compound	symmetry	system	lab value	theory	result
K₃BaSbTe	Pmmn	-	-	r²SCAN+rVV10, quasi-harmonic to first order, at constant pressure, with the electrons' part, if any	heat capacity at constant pressure at 300 K by r2SCAN 154.2 J/(mol K)
RbK₂Ag₃Bi₂	R-3m	element: Rb	-	r²SCAN, harmonic	ratio of the lowest phonon gap's upper edge to its lower (1 if there is no gap) by r2SCAN 1.16; zero-point energy by r2SCAN 14.8 meV per atom; vibrational entropy at 298 K by r2SCAN 418.4 J/(mol K); mean frequency of Rb's vibrations by r2SCAN 56 cm⁻¹; mean force constant of Rb by r2SCAN 17 N/m; root-mean-square displacement of Rb along one axis at 0 K by r2SCAN 0.0619 Å
wulfenite (PbMoO4)	I41/a	-	linear thermal expansion coefficient 18.7 10⁻⁶/K (powder, 298 to 1173 K, high-temperature X-ray diffraction), Grüneisen parameter 1.393 (298 K, Hill average from single-crystal elastic constants, ultrasonic pulse), heat capacity 119.7 J/(mol K) (298.15 K), standard entropy 166.1 J/(mol K) (wulfenite, 298.15 K)	PET-OMAD-S (machine-learned potential)	mean linear thermal expansion coefficient at 300 K 16.29 10⁻⁶/K; mean Grüneisen parameter at 300 K 1.510; heat capacity at constant pressure at 300 K 121.50 J/(mol K); entropy at 298.15 K 162.90 J/(mol K)
ReAlGe	I4mm	element: Ge	-	a learned potential, harmonic, at constant volume, on a structure that the potential relaxed and DFT didn't	harmonic heat capacity at 298 K by a learned potential 67.2 J/(mol K)
Li₆Nd(BO₃)₃	P2₁/c	-	-	r²SCAN, quasi-harmonic to first order, at constant pressure, with the electrons' part, if any	heat capacity at constant pressure at 300 K by r2SCAN 321 J/(mol K)
Ca₂SbO₃(OH)₃	P6₃cm	-	-	a learned potential, harmonic, on a structure that the potential relaxed and DFT didn't	ratio of the lowest phonon gap's upper edge to its lower (1 if there is no gap) by a learned potential 1.04; zero-point energy by a learned potential 128.2 meV per atom; vibrational entropy at 298 K by a learned potential 170 J/(mol K)
ScZnAl	Imma	-	-	PET-MAD, harmonic, at constant volume, on a structure that the potential relaxed and DFT didn't	harmonic heat capacity at 298 K by a learned potential 69.0 J/(mol K)
Co₂ZrSi₂	I4/mmm	under an applied pressure of 10 GPa	-	GGA-PBEsol	lowest optical phonon at the zone centre (negative if imaginary) 192.6 cm⁻¹; mean linear thermal expansion coefficient at 300 K 5.854 10⁻⁶/K; mean Grüneisen parameter at 300 K 1.537; heat capacity at constant pressure at 300 K 105.85 J/(mol K); entropy at 298.15 K 105.95 J/(mol K)
Be	P6₃/mmc	under an applied pressure of 1.5 GPa	Be (hcp, P63/mmc) at ambient pressure: standard entropy 9.5 J/(mol K) (298 K)	GGA-PBEsol	entropy at 298.15 K 8.554 J/(mol K)
PaOs2	I-42d	-	-	PBEsol, quasi-harmonic to first order, at constant pressure	heat capacity at constant pressure at 300 K by PBEsol 76.5 J/(mol K)
NbIrSn	F-43m	-	-	PET-OMAD, quasi-harmonic to first order, at constant pressure (on a structure that the potential relaxed and DFT didn't)	heat capacity at constant pressure at 300 K by a learned potential 71.4 J/(mol K)
anti-NiAs-type NbN	-	-	NbN (phase not stated): Sommerfeld coefficient 2.6 mJ/(mol K²) (low-temperature specific heat)	PBEsol with the coupling to phonons	Sommerfeld coefficient γ 1.11 mJ/(mol K²)